crystal & symmetry & case & experiment & theory & remark & result \\
\hline
BaLaAuSeS2 & Cmcm & Zr on La's site, in the growth that favours it most & - & r²SCAN+rVV10 with HSE06 band edges & further charges may be stable & energy of defect formation with the Fermi level at the gap centre 1.33 eV \\
cubic perovskite CsCaF3 & Pm-3m & Ca on Cs's site & - & HSE & - & (+/0) CTL above the VBM 8.12 eV; (+/0) CTL below the CBM 1.12 eV; (0/-) CTL above the VBM 8.54 eV; (0/-) CTL below the CBM 0.70 eV \\
ZrCoPt$_2$ & #123 & - & - & r²SCAN & - & calculated bandgap 0.00 eV \\
CaFeAs2O7 & P21/c & - & - & HSE & - & maximum magnitude of the atomic-sphere moment μ(Fe) 3.39 μB \\
Cs3CuCd2F9 & C2/m & - & - & r²SCAN+U & - & average Bader volume of Cs 30.2 Å3; average Bader volume of Cu 9.2 Å3; average Bader volume of Cd 14.0 Å3; average Bader volume of F 14.0 Å3 \\
KAuSe & #63 & (010) surface plane, 8.1 Å film & - & HSE & - & calculated bandgap 2.87 eV \\
Ruddlesden–Popper Ba$_3$Zr$_2$O$_7$ & - & - & - & evGW0 from r²SCAN & - & E$_g$^dir (evGW₀) 5.65 eV \\
rock salt KBr & #225 & - & refractive index 1.52 (infrared window material) & r²SCAN+rVV10 & of the electrons alone, at long wavelengths & refractive index n 1.58; optical anisotropy Δn 0.000 \\
ScIr$_2$Co & #12 & - & - & r²SCAN+rVV10 & - & electronic density of states near the Fermi level (within about 0.4 eV) 0.920 states/eV per atom; spin polarisation near the Fermi level -7.99 %; max. atomic spin moment m$_s$ 1.986 μB \\
Na$_2$SrGeS$_4$ & #161 & - & a = 23.543, c = 6.946 Å (296 K, diffraction) & PBE+D3 & - & unit-cell edge length a 23.344 Å; length of lattice vector c 6.898 Å \\
Cu$_2$CdGeSe$_2$S$_2$ & #42 & substitutional neodymium impurity at the cadmium site, in the growth that favours it most & - & r²SCAN with HSE06 band edges & - & energy of defect formation with the Fermi level at the gap centre 1.31 eV \\
Sr4PtAg & P4/mmm & - & - & r²SCAN & - & density of states at the Fermi level with spin-orbit coupling 0.60 per eV per atom \\